We ran hybrid DFT (HSE06) on In1 Li3 Na2 O4 (No. 5) and found that its arithmetic mean of the Voigt and Reuss shear moduli is 29.35 GPa, its E_VRH is 76.64 GPa, its ω_max(Γ) of the simulation cell is 600.9 cm⁻¹, its energy of mixing ΔE_mix (reference states: Li₅InO₄ and Na₅InO₄, both in space group C2/m) is 34.09 meV atom⁻¹, its ν_VRH is 0.306 and its vL (polycrystal) is 5.629 km s⁻¹. When Sc2SiSe5 (C2/m) is calculated with r2SCAN+rVV10, the density is 4.34 g/cc and the atomization energy per atom is 4.72 eV per atom. We ran DFT (r2SCAN) on Hf1 Pt1 Zr1 (No. 69) and found that its L* (CIELAB colour) is 80, its CIELAB a* is 1, its CIELAB yellow-blue coordinate b* is 5 and its C* (CIELAB color) is 5. We ran r2SCAN+U and HSE06 on Ba1 Cu1 Fe1 Lu1 O5 (No. 99) and found that its high-frequency dielectric constant is 4.73, its ionic dielectric constant is 13.1, its index of refraction is 2.17, its Δn is 0.150, its below-gap reflectance is 0.137 and its optical polarizability is 15.1 Å³ per formula unit. We ran DFT (r2SCAN) on B3 Ni1 Sc1 (No. 63) and found that its shear modulus of elasticity is 173 GPa, its Young modulus is 409 GPa, its Poisson's ratio is 0.18, its density is 4.94 g/cc, its bulk modulus is 213 GPa and its A^U is 0.12. We ran DFT (r2SCAN) on ordered SrIn₀.₅Ga₁.₅ (No. 8) and found that its L* (CIELAB colour) is 82, its CIELAB a* is -4, its CIELAB yellow-blue coordinate b* is -2 and its C* (CIELAB color) is 5. When the Zr₂Si/AlGaN₂ (101̄0) metal-semiconductor junction is calculated with DFT (r2SCAN), the γ_int is 0.11 J/m^2. As measured, unstrained SnS (orthorhombic (GeS-type, Pnma)) has a band gap of 1.16 eV (single crystal, 20 K, x-polarised optical absorption). We ran hybrid DFT (HSE06) on α-SnS (Pnma) (-2.4% biaxial strain in the (010) plane) and found that its calculated Eg is 1.4 eV. We ran DFT (r2SCAN) on As3 Cd2 Na1 Zn2 (No. 166) and found that its hole effective mass in the ab plane is 0.37 m₀ and its effective mass of holes in the c direction is 19 m₀. When Hf1 Os1 (No. 221) is calculated with DFT (r2SCAN), the bulk elastic modulus is 236 GPa. We ran r2SCAN+U on Cr1 O7 P2 Sr1 (No. 14) and found that its largest on-site spin moment (sphere-integrated) is 3.08 μ_B and its relative energy of the lowest-lying non-altermagnetic spin structure (lowest altermagnet taken as zero) is -3.6 meV per magnetic atom. We ran hybrid DFT (HSE06) on SrYNiTe3 (C2/m) and found that its max abs(m) in Ni atomic spheres is 0.94 μ_B. We ran LAK on L12 TiRh₃ and found that its heat of formation is -0.6 eV per atom. When ZrO2 (P21/c) is measured, the shear modulus is 96 GPa (monoclinic, polycrystal, 298 K) and the Young's modulus is 250 GPa (monoclinic). We ran r2SCAN+U on monoclinic ZrO₂ (No. 14) and found that its shear modulus of elasticity is 92 GPa and its Young modulus is 236 GPa. We ran DFT (r2SCAN) on Ni1 S1 (No. 176) and found that its magnetic moment is 0.0 μB per atom. When the F 1s core level of VF4 (P21/c) (reference: LiF, in space group 225) is calculated with DFT (r2SCAN), the core-electron binding energy shift (ΔCEBE) is 1.79 eV, the initial-state contribution to the binding energy shift is 3.51 eV and the screening contribution to ΔEB is -1.72 eV. We ran DFT (r2SCAN) on garnet-type Ca₃In₂Si₃O₁₂ and found that its maximum phonon frequency is 986 cm⁻¹, its mean phonon frequency is 429 cm⁻¹, its Debye characteristic temperature from the first moment of the phonon spectrum is 822 K, its widest gap in the phonon density of states is 200 cm⁻¹, its zero-point vibrational energy (ZPVE) is 79.7 meV atom⁻¹ and its constant-volume specific heat (Cv, 298 K) is 0.559 J/(g K). When Al1 Ge2 Pd7 (No. 139) is calculated with DFT (r2SCAN), the Drude plasma energy ħΩ_p is 4.57 eV, the r.m.s. Fermi speed is 6.39 ×10⁵ m/s, the bulk resistivity × electron mean free path is 16.1 ×10⁻¹⁶ Ω m², the plasma frequency along the direction where it is lowest is 4.22 eV, the largest intraband plasma frequency is 5.20 eV and the ρ0λ along the best axis is 12.1 ×10⁻¹⁶ Ω m². When Ba2 Ga1 Mg2 (No. 15) is calculated with DFT (r2SCAN), the shortest Mg–Ga distance is 2.88 Å and the shortest Ba–Ga distance is 3.54 Å. We ran r2SCAN with HSE06 band edges on F at the O position (F_O) in Lu1 Nb1 O4 (No. 13) (site 4g at 0.25 0.07 0.59) (remark: further charges may be stable) and found that its ε(+/0) − Ev is 3.95 eV. When the (011) surface of CaBiVO5 (Pbca) (ending in O over CaV, from the bulk band edges) is calculated with DFT (r2SCAN), the CBM depth below vacuum is 2.7 eV. We ran HSE06 with spin–orbit coupling on electron carriers in defect chalcopyrite HgGa₂S₄ and found that its 600 K Seebeck coefficient when doped to 1e+18 carriers per cubic centimeter is -392 μV K⁻¹, its 600 K Seebeck coefficient when doped to 1e+19 carriers per cubic centimeter is -203 μV K⁻¹ and its 600 K Seebeck coefficient when doped to 1e+20 carriers per cubic centimeter is -67 μV K⁻¹. We ran DFT (r2SCAN) on Li2 Nd2 Si3 (No. 63) and found that its heat of formation is -0.7 eV per atom. When tetragonal AlInP₂ (112) [zincblende (110)]/orthorhombic NiFe₂O₄ (100) [spinel (110)] is calculated with r2SCAN+rVV10, the interface separation energy is 1.78 J/m^2, the shortest interfacial contact distance is 1.77 Å and the interfacial dipole energy is -0.402 eV. When Bi2 Rh2 Sc7 (No. 44) is calculated with DFT (r2SCAN), the heat of formation is -0.7 eV per atom. When the (001) face of Ba1 N2 (No. 15) (N termination above N) is calculated with DFT (r2SCAN), the work function is 3.6 eV. When Pd1 Sc4 Zr1 (No. 123) is calculated with DFT (r2SCAN) (remark: metallic, and in good metals electrons carry most of the heat), the B/G ratio is 2.09, the longitudinal wave velocity is 5.01 km s⁻¹, the transverse sound velocity is 2.71 km s⁻¹, the average sound speed v_avg is 3.02 km s⁻¹, the Debye characteristic temperature is 320 K and the minimum phonon thermal conductivity is 0.74 W m⁻¹ K⁻¹. We ran DFT (r2SCAN) on ScCoIrAl (F-43m) and found that its solar absorptance αs (opaque) is 44 %, its daylight transmission at 10 nm thickness is 30 % and its interband ε2 averaged over 800–2500 nm is 49. When Cr2 Mo6 Sc3 Zr1 (No. 160) is calculated with BEEF-vdW, the density of electronic states g(E) within roughly 0.4 eV on either side of the Fermi level is 1.053 states/eV per atom. We ran r2SCAN with HSE06 band edges on a vacant N site (Va_N) in B1 Mg3 N3 (No. 123) (site 1c at 0.5 0.5 0) (remark: further charges may be stable) and found that its ZPL energy for hole capture by the +1 charge state is 0.87 eV, its structural relaxation energy after a defect of charge +1 captures a hole is 0.62 eV, its average phonon energy for hole capture in charge state +1 is 55 meV, its lower bound on the Huang–Rhys factor S for hole capture in charge state +1 is 11.1 and its crossing-point barrier for nonradiative multiphonon hole capture by the center in charge state +1 is 0.03 eV. When Co16 Ni17 Tm15 (No. 216) is calculated with DFT (r2SCAN) (remark: 4f moments left out), the highest magnetic moment on any atom is 1.75 μ_B, the magnetization is 0.35 T, the absolute value of the spin polarization at EF is 46 % and the energy change from FM to the most stable non-FM ordering is 41 meV per magnetic atom. When SnMo2Se4Te2 (Cm) is calculated with r2SCAN+rVV10, the mean distance between the tin site and the 6 closest atoms is 2.870 Å.